Task: estimate the DFT-r2SCAN result for Tb2MgPd2 (space group No. 127).
Answer: bulk elastic modulus 82 GPa

Task: estimate the DFT-r2SCAN result for Sr2Th4H13 (space group Pmm2).
Answer: bulk elastic modulus 73 GPa

Task: estimate the PET-MAD-S 1.6 (machine-learned potential) result for NaYOsH6 (space group No. 216).
Answer: bulk elastic modulus 68 GPa

Task: estimate the r2SCAN+U result for Mn11Ta4O21 (space group No. 165).
Answer: bulk elastic modulus 154 GPa

Task: estimate the PET-OMat-S (machine-learned potential) result for NaGeSb (space group No. 160).
Answer: bulk elastic modulus 27 GPa

Q: What does DFT-r2SCAN give for CaC2O4 (space group No. 12)?
A: The bulk elastic modulus is 49 GPa.

Task: estimate the DFT-r2SCAN result for ErScS3 (space group No. 62).
Answer: bulk elastic modulus 82 GPa

Measurements on BaSi2 (Pnma) find a bulk modulus of 27.9 GPa.
Task: estimate the r2SCAN+rVV10 result for trigonal BaSi2 (space group No. 164).
Answer: bulk elastic modulus 57 GPa

Task: estimate the DFT-r2SCAN result for Ba2Ca3Au2 (space group No. 12).
Answer: bulk elastic modulus 20 GPa

Q: What does DFT-HSE06 give for V2WMn2 (space group No. 166)?
A: The bulk elastic modulus is 262 GPa.

Q: What does SevenNet-0 (machine-learned potential) give for RbCsI2O6 (space group Pm)?
A: The bulk elastic modulus is 18 GPa.

Task: estimate the r2SCAN+rVV10 result for Ba2MnZrSe5 (space group No. 36).
Answer: bulk elastic modulus 43 GPa